Calculations on ScPd<sub>2</sub>Si (space group Cmcm, orthorhombic) with DFT-r2SCAN yield a modulus of rigidity (G) of 61.4 GPa, a Young modulus of 162 GPa, a negative ratio of transverse to axial strain of 0.32, a crystallographic density D<sub>x</sub> of 7.47 g cm⁻³, a bulk modulus −V(∂P/∂V) of 151 GPa and a Ranganathan–Ostoja-Starzewski anisotropy index of 1.4. Experiment gives MnF2 (P42/mnm) a shear modulus of 30 GPa (single crystal, Voigt-Reuss-Hill average of measured single-crystal constants). Calculations on rutile-type MnF<sub>2</sub> with r2SCAN+U yield a modulus of rigidity (G) of 30 GPa and a Young modulus of 80 GPa. Calculations on Ti5Ru6Zn (space group Immm) with DFT-r2SCAN yield a modulus of rigidity (G) of 104 GPa, a Young modulus of 270 GPa, a negative ratio of transverse to axial strain of 0.30, a crystallographic density D<sub>x</sub> of 8.88 g cm⁻³, a bulk modulus −V(∂P/∂V) of 226 GPa and a Ranganathan–Ostoja-Starzewski anisotropy index of 0.14. Calculations on YbBr<sub>2</sub> (space group Pnnm, orthorhombic) with r2SCAN+rVV10 yield a modulus of rigidity (G) of 12.5 GPa, a Young modulus of 32.5 GPa, a negative ratio of transverse to axial strain of 0.30, a crystallographic density D<sub>x</sub> of 5.81 g cm⁻³, a bulk modulus −V(∂P/∂V) of 26.8 GPa and a Ranganathan–Ostoja-Starzewski anisotropy index of 1.5. Calculations on Y<sub>5</sub>ScAg<sub>4</sub> (space group P4/mmm, tetragonal) with DFT-r2SCAN yield a modulus of rigidity (G) of 30.8 GPa, a Young modulus of 79.6 GPa, a negative ratio of transverse to axial strain of 0.29, a crystallographic density D<sub>x</sub> of 6.10 g cm⁻³, a bulk modulus −V(∂P/∂V) of 64.6 GPa and a Ranganathan–Ostoja-Starzewski anisotropy index of 0.11. Calculations on Eu<sub>6</sub>NpO<sub>12</sub> (space group R-3, rhombohedral) with DFT-r2SCAN yield a modulus of rigidity (G) of 61.3 GPa, a Young modulus of 160 GPa, a negative ratio of transverse to axial strain of 0.31, a crystallographic density D<sub>x</sub> of 7.92 g cm⁻³, a bulk modulus −V(∂P/∂V) of 137 GPa and a Ranganathan–Ostoja-Starzewski anisotropy index of 0.12. Calculations on Y6Si2SbTe3 (space group C2/m) with r2SCAN+rVV10 yield a modulus of rigidity (G) of 43.1 GPa, a Young modulus of 106 GPa, a negative ratio of transverse to axial strain of 0.23, a crystallographic density D<sub>x</sub> of 5.41 g cm⁻³, a bulk modulus −V(∂P/∂V) of 66.4 GPa and a Ranganathan–Ostoja-Starzewski anisotropy index of 0.73. With DFT-PBEsol, we obtain for Sc<sub>2</sub>TiIr<sub>5</sub>B<sub>2</sub> (space group P4/mbm, tetragonal) a modulus of rigidity (G) of 133 GPa and a Young modulus of 341 GPa. With DFT-r2SCAN, we obtain for ScMn<sub>6</sub>GaGe<sub>5</sub> (space group P-6m2, hexagonal) a modulus of rigidity (G) of 92 GPa and a Young modulus of 224 GPa. Measurements on SiP2O7 (AIII, monoclinic, P21/c) find a density of 3.046 g/cm³ (single crystal, X-ray density, X-ray diffraction). Calculations on monoclinic SiP<sub>2</sub>O<sub>7</sub> with DFT-r2SCAN yield a modulus of rigidity (G) of 77.6 GPa, a Young modulus of 169 GPa, a negative ratio of transverse to axial strain of 0.09, a crystallographic density D<sub>x</sub> of 3.08 g cm⁻³, a bulk modulus −V(∂P/∂V) of 68.5 GPa and a Ranganathan–Ostoja-Starzewski anisotropy index of 0.61. With DFT-r2SCAN, we obtain for SrPdAu (space group Imma, orthorhombic) a modulus of rigidity (G) of 33.0 GPa, a Young modulus of 87.9 GPa, a negative ratio of transverse to axial strain of 0.33, a crystallographic density D<sub>x</sub> of 10.1 g cm⁻³, a bulk modulus −V(∂P/∂V) of 86.8 GPa and a Ranganathan–Ostoja-Starzewski anisotropy index of 0.38. With DFT-r2SCAN, we obtain for BaMgGa (space group P4/nmm) a modulus of rigidity (G) of 16.9 GPa, a Young modulus of 41.9 GPa, a negative ratio of transverse to axial strain of 0.24, a crystallographic density D<sub>x</sub> of 4.18 g cm⁻³, a bulk modulus −V(∂P/∂V) of 26.1 GPa and a Ranganathan–Ostoja-Starzewski anisotropy index of 0.56. With DFT-r2SCAN, we obtain for Ti<sub>3</sub>BeGe<sub>4</sub>Sb<sub>2</sub> (space group P4/nmm, tetragonal) a modulus of rigidity (G) of 87 GPa and a Young modulus of 207 GPa. Calculations on HfAuIn<sub>2</sub> (space group P4/mmm, tetragonal) with DFT-r2SCAN yield a modulus of rigidity (G) of 44.0 GPa, a Young modulus of 117 GPa, a negative ratio of transverse to axial strain of 0.33, a crystallographic density D<sub>x</sub> of 12.4 g cm⁻³, a bulk modulus −V(∂P/∂V) of 112 GPa and a Ranganathan–Ostoja-Starzewski anisotropy index of 0.30. Calculations on Ba3Ga2 (space group C2/c) with DFT-r2SCAN yield a modulus of rigidity (G) of 8.0 GPa, a Young modulus of 21.4 GPa, a negative ratio of transverse to axial strain of 0.34, a crystallographic density D<sub>x</sub> of 4.96 g cm⁻³, a bulk modulus −V(∂P/∂V) of 21.7 GPa and a Ranganathan–Ostoja-Starzewski anisotropy index of 6.2. Calculations on Bi<sub>2</sub>MnFeO<sub>6</sub> (space group P1, triclinic) with r2SCAN+U yield a modulus of rigidity (G) of 51.6 GPa, a Young modulus of 132 GPa, a negative ratio of transverse to axial strain of 0.28, a crystallographic density D<sub>x</sub> of 8.24 g cm⁻³, a bulk modulus −V(∂P/∂V) of 91.1 GPa and a Ranganathan–Ostoja-Starzewski anisotropy index of 1.1.